First-principles data

r²SCAN predicts that Sr on Hf's site in amorphous HfO2 (mean over sites) (remark: the same calculation in HSE06 failed its lab check; a learned potential made the glass) has a transition level above valence band (0/-1) of 1.14 eV, a transition level above valence band (-1/-2) of 0.52 eV and a transition level above valence band (0/-2) of 0.83 eV.

Measurements on TiMn2 (P63/mmc) find a formation enthalpy of -86.75 kJ/mol, or -0.2997 eV/atom (298 K, drop calorimetry). vdW-DF2 gives TiMn2 Laves phase an energy of formation of -0.28 eV per atom.